Computed values

Task: estimate the HSE06 result for TiVC (space group I41md).
Answer: density of states N(E) averaged over approximately E$_{F}$ ± 0.4 eV 0.410 states/eV per atom

Task: estimate the HSE06+D3 result for monoclinic Ag$_{7}$PbP$_{3}$S$_{12}$ (space group P2$_{1}$/c, No. 14).
Answer: cell volume per atom 20.7 Å³/atom
In experiments on Ag7PbP3S12 (P21/c), the volume is 21.37 Å³/atom (293 K, diffraction).

Task: estimate the r²SCAN+rVV10 result for rhombohedral Ca$_{2}$PdAl (space group R3m, No. 160).
Answer: distance to the convex hull 90 meV atom⁻¹, cohesive energy (E$_{coh}$) 3.63 eV/atom and mass density 3.03 g/cc

Q: What does r2SCAN give for Zr3Co6Ga2 (space group Im-3m)?
A: The cell volume per atom is 14.4 Å³/atom.